Simulation summary

We ran r2SCAN+rVV10 on C10H12ClF6N4OPPtS in P-1 and found that its per-atom electron population of the occupied O(2p) states is 4.8, its centroid of the occupied O 2p PDOS (E_VBM = 0) is -2.79 eV, its per-atom electron population of the occupied N(2p) states is 3.4, its centroid of the occupied N 2p PDOS (E_VBM = 0) is -4.52 eV, its per-atom electron population of the occupied H(1s) states is 0.6 and its centroid of the occupied H 1s PDOS (E_VBM = 0) is -5.43 eV.

When MgCd3SeS3 in R3m is calculated with r²SCAN, the average high-frequency dielectric constant is 5.152 and the orientationally averaged refractive index in the long-wavelength limit is 2.270.

We ran r²SCAN on Ca3Ni4Si4 in Immm and found that its average atomic basin volume of calcium from Bader analysis is 13.1 Å³, its average atomic basin volume of nickel from Bader analysis is 17.5 Å³ and its average atomic basin volume of silicon from Bader analysis is 19.8 Å³.

We ran r2SCAN+U on Y2FeO5 in Pnma and found that its net spin moment is 0.50 μB/atom.

When InGaVF6 in P312 is calculated with r2SCAN+U, the bulk modulus B_0 is 40 GPa.

When L12 Ni3Fe in Pm-3m (biaxial ε_∥ = +1.2%, (001) plane) is calculated with PBEsol, the electronic density of states near the Fermi level (within about 0.2 eV) is 0.748 states/eV per atom, the average Fermi velocity is 2.959 10⁵ m/s, the spin polarisation near the Fermi level is -57.85 %, the max. atomic spin moment m_s is 2.884 μB, the total energy per atom referenced to zero strain is 2.654 meV/atom and the mean in-plane stress (negative in compression) is 3.264 GPa. As measured, unstrained Ni3Fe (Cu3Au type, Pm-3m) has an ordered moment of 2.99 μB (for Fe, ordered state).

We ran HSE06 on wolframite-type nickel(II) molybdate and found that its calculated minimum direct energy gap is 3.35 eV. Experiment gives NiMoO4 (P2/c) a band gap of 1.7 eV (polycrystal, 295 K, optical reflectance edge).

When melt-quenched amorphous 58B2O3-42Al2O3 (mol%) is calculated with r2SCAN+rVV10 (remark: a learned potential made the glass), the speed of sound (longitudinal) is 6.02 km s⁻¹ and the S-wave velocity is 3.51 km s⁻¹.

When CuHgInTe3 in Cm is calculated with r2SCAN+rVV10, the modulus of elasticity in shear is 18 GPa and the Young's modulus is 48 GPa.

When Sc5Se4 in I4/m is calculated with r²SCAN, the density of states at the Fermi level is 0.67 per eV per atom.

When NbMn2S6 in C2/m is calculated with HSE06, the calculated bandgap energy is 0.00 eV.

When MgNiPd6 in P4/mmm is calculated with r²SCAN, the magnetization is 0.22 T.

When Co3Ta2S8 in Pbam is calculated with r²SCAN, the resistivity × MFP, worst axis is 278 ×10⁻¹⁶ Ω m² and the spin polarization of the current is -100 %.

We ran r2SCAN+rVV10 on ZrSe2 (zirconium(IV) selenide) in R-3m and found that its root-mean-square displacement of Zr along one axis at 298 K is 0.110 Å and its root-mean-square displacement of Se along one axis at 298 K is 0.102 Å.

We ran PET-MAD-S 1.6 (machine-learned potential) on CdZn4Se5 in R3m (biaxial ε_∥ = -1.5%, (0001) plane) and found that its softest optical mode frequency at q = 0 (negative if unstable) is 30.48 cm⁻¹.

When CaZn2(O2)(PO4)2 in C2/c is calculated with r²SCAN, the u_rms(P) along a at 298 K is 0.090 Å, the square root of the b-axis mean-square displacement of P at 298 K is 0.099 Å, the rms thermal displacement of P atoms parallel to c at 298 K is 0.091 Å, the u_rms(O) along a at 298 K is 0.145 Å, the square root of the b-axis mean-square displacement of O at 298 K is 0.157 Å and the rms thermal displacement of O atoms parallel to c at 298 K is 0.170 Å.

When MgHfSe3 in R-3 is calculated with r2SCAN+rVV10, the calculated density is 6.17 g/cc, the formation energy with respect to competing phases is 56 meV/atom and the crystal binding energy relative to isolated atoms is 4.78 eV atom⁻¹.

We ran r²SCAN on La4IrZn3 in P4/mmm and found that its mean Bader charge on lanthanum atoms is 1.23 e, its mean Bader charge on iridium atoms is -1.75 e and its mean Bader charge on zinc atoms is -1.06 e.

When Ba6CuAg in P-31c is calculated with r²SCAN, the η_Q(Ag) is 0.00.

We ran r²SCAN on BaSnS3 in Cmcm and found that its hole effective mass m_h* harmonically averaged over directions is 0.591 m₀.

We ran r2SCAN+rVV10 on Y10Sb3Te3 in P-62m and found that its Y–Te nearest-neighbor distance is 3.04 Å, its Y–Sb nearest-neighbor distance is 3.05 Å and its first-neighbor distance r(Y–Y) is 3.08 Å.

When a (103)-oriented surface of BaAl2Si2 in I4/mmm (Al-terminated, with Si beneath) is calculated with r²SCAN, the tensile surface stress τ averaged over in-plane directions is 0.9 N/m.

We ran r²SCAN on ScCu4Zn in F-43m and found that its modulus of elasticity in shear is 57.3 GPa, its Young's modulus is 150 GPa, its negative ratio of transverse to axial strain is 0.31, its calculated density is 7.47 g/cc, its bulk modulus is 131 GPa and its universal elastic anisotropy (A_U) is 0.23.

We ran r²SCAN on Rh2CrSn in I4/mmm and found that its resistivity × MFP, worst axis is 27.8 ×10⁻¹⁶ Ω m².

When Mg2Rh2In3 in C2/m is calculated with r²SCAN, the density of states at the Fermi level is 0.36 per eV per atom.

We ran LDA on Cu3In2 in P-3m1 (keeping the Ni3In2 lattice) and found that its calculated bandgap energy is 0.00 eV.

We ran PBEsol on Sr2ZrBiO6 in P21/c (+1.5% uniaxial strain along [010], other dimensions held) and found that its electronic density of states near the Fermi level (within about 0.4 eV) is 0.210 states/eV per atom, its total energy per atom referenced to zero strain is 2.010 meV/atom and its uniaxial tensile stress (negative in compression) is 3.268 GPa.

We ran r2SCAN+U+rVV10 on KMgMnCl5 in C2/c and found that its calculated bandgap energy is 4.94 eV.

We ran r²SCAN on Ca3YZr2N6 in C2/m and found that its C46 is 3.0 GPa.

When C2H5Cl3O in Pca2_1 is calculated with r2SCAN+rVV10, the E_above_hull is 239 meV/atom, the crystal binding energy relative to isolated atoms is 3.51 eV atom⁻¹ and the calculated density is 1.68 g/cc.

When Fe2IrGa in P4/mmm is calculated with r²SCAN, the Fermi-level density of states g(E_F) in the presence of SOC is 0.46 per eV per atom.

We ran r2SCAN+rVV10 on Rb2Zn2Te2S in C2/m and found that its hole mass along the b-axis is 0.27 m₀, its m* of holes at 4° from the c-axis is 3.5 m₀ and its effective mass of holes at 4° to the bc-plane normal is 4.0 m₀.